Simulation summary

According to r2SCAN+rVV10, Ba2ScNpSe6 (P21/c, No. 14) has an electron occupation of the 5p subshell per barium atom of 6.0, a centre of gravity of the occupied Ba 5p states with respect to the top of the valence band of -12.39 eV, an electron occupation of the 3d subshell per scandium atom of 1.7, an electron occupation of the 6d subshell per neptunium atom of 2.6, an electron occupation of the 5f subshell per neptunium atom of 4.0 and a centre of gravity of the occupied Np 5f states with respect to the top of the valence band of -1.08 eV.
At the a dielectric-dependent hybrid+SOC level, SrSnO3/K0.5Na0.5TaO3 on BaSn0.25Ti0.75O3(001) shows a VBO (SrSnO3 relative to K0.5Na0.5TaO3) of -0.535 eV, a theoretical energy gap of SrSnO3 of 4.36 eV and a theoretical energy gap of K0.5Na0.5TaO3 of 3.78 eV.
At the SevenNet-0 (machine-learned potential) level, Cu2ZnIn2Se5 (Cm, No. 8) shows a Debye temperature from elastic constants of 195.5 K.
At the HSE06 hybrid DFT level, Rb3LiBr4 (R-3c) shows a theoretical smallest direct gap of 5.32 eV.
According to Boltzmann equation in r2SCAN+rVV10, with Sb's mass set to 74.9, Ga4SbP3 (Amm2) (temperature: 300, mass of: Sb, mass: 74.9) has a coherence fraction κC/(κP + κC) at 300 K from r2SCAN BTE calculations with one element's mass modified of 0.29 %, a relative weight of four-phonon processes in the scattering of heat-conducting phonons at 300 K after changing the mass of one atomic species (r2SCAN Boltzmann transport) of 9.9 %, a Λ50 at 300 K (phonon BTE, r2SCAN, mass of one element changed) of 305.2 nm, a κph,a (300 K, r2SCAN BTE, modified mass for one atomic species) of 35.02 W m⁻¹ K⁻¹, a b-axis lattice thermal conductivity at 300 K (BTE, r2SCAN) with the atomic mass of one element changed of 29.79 W m⁻¹ K⁻¹ and a phonon thermal conductivity in the c direction at 300 K from the BTE with r2SCAN force constants and one element assigned a different mass of 28.87 W m⁻¹ K⁻¹.
According to HSE06 hybrid DFT, CsNaGa2Cl8 (R-3, No. 148) has a theoretical energy band gap of 6.13 eV.
At the r2SCAN shifted to the HSE06 gap level, K2N2SO5 (Pnma, No. 62) shows a refractive index in the long-wavelength limit of 1.66, a high-frequency dielectric constant of 2.76, a refractive index at 589 nm of 1.69, an optical birefringence (λ → ∞) of 0.201, a birefringence value (Δn) at λ = 589 nm of 0.234 and a Vd of 28.
At the DFT (PBEsol) level, MgZnHg2SeTe3 (Aem2, No. 39) shows an average volume per atom of 30.7 Å³ per atom.
According to r2SCAN+rVV10, WMoTe2Se2 (P-6m2, No. 187) has a band gap pressure coefficient of 35.8 meV/GPa, a theoretical slope of Eg versus the natural logarithm of volume of -1.31 eV, a theoretical slope of the minimum direct gap vs. ln(V/V0) of -1.31 eV and a bulk modulus of 36.6 GPa.
At the BLYP level, bcc tantalum shows a polycrystalline shear modulus G of 50.3 GPa, a polycrystalline elastic modulus E of 138 GPa, an isotropic Poisson's ratio of 0.374, an elastic stiffness coefficient c11 of 242 GPa, an elastic stiffness coefficient c12 of 153 GPa and an elastic stiffness coefficient c13 of 153 GPa. As measured, it has a shear modulus of 68.7 GPa (single crystal, resonant ultrasound spectroscopy), a Young's modulus of 186 GPa (wire), a Poisson's ratio of 0.342 (bcc, 298 K), a C11 of 261 GPa (bcc, single crystal, 300 K, adiabatic) and a C12 of 158 GPa (bcc, single crystal).
At the DFT-LDA level, Mg2RuIn (P63/mmc) shows a near-Fermi-level density of states (DOS, window half-width ≈ 0.4 eV) of 0.537 states/eV per atom.
At the r2SCAN+SOC level, CaGa2As2 (P63/mmc, No. 194) (remark: The undoped crystal's own electrons and holes change the coefficient by 10 μV/K or more up to 10¹⁸ per cm³ at 600 K and up to 10¹⁹ at 900 K, and the second set's often at heavier doping and lower temperature too. Those values hang on the gap, and on giving electrons and holes the same relaxation time. r2SCAN usually makes a gap too narrow. HSE06 gives these bands a gap of 0.47 eV) shows a Seebeck coefficient S of the undoped material at 600 K of 37 uV/K.
According to DFT (PBEsol), NaMnAs2 (I4/mmm, No. 139) (at 1.5 GPa) has an a of 3.712 Å, a c of 21.92 Å, a crystal density of 5.009 g/cm^3, a nearest-neighbor distance averaged over all atoms of 2.606 Å and an average of the 8 shortest interatomic distances from the Na site of 3.059 Å.
According to HSE06 hybrid DFT, a S_Bi center in Bi2Se2S (Pnma, No. 62) (site 4c at 0.01 0.25 0.17) has a (1+/1−) transition level above the valence band of 0.64 eV and a (1+/1−) transition level below the conduction band of 0.90 eV.
According to r2SCAN meta-GGA, Ba4GaSbO8 (Cmmm, No. 65) (at 300 K) has a heat-carrier mean free path (median) of 37 nm, a median speed of heat-carrying phonons of 2.5 km/s and a κ-weighted median phonon relaxation time of 12 ps.
At the Eliashberg theory (on r2SCAN's linear response, with PBEsol's spin-orbit correction) level, Zr3TlN (Cmcm) shows a r2SCAN electronic specific heat coefficient γ, including any spin-orbit correction of 8.13 mJ/(mol K²), an anisotropic Eliashberg Tc with the r2SCAN functional (incl. SOC correction, if any) of 0.3 K, a dimensionless e-ph coupling constant of 0.40, an isotropic Eliashberg Tc of 0.3 K, a defect-free London length λL calculated with r2SCAN, including the spin-orbit correction if any of 69 nm and a coherence length ξ of the defect-free superconductor from r2SCAN, with any correction for spin-orbit interaction of 1314 nm.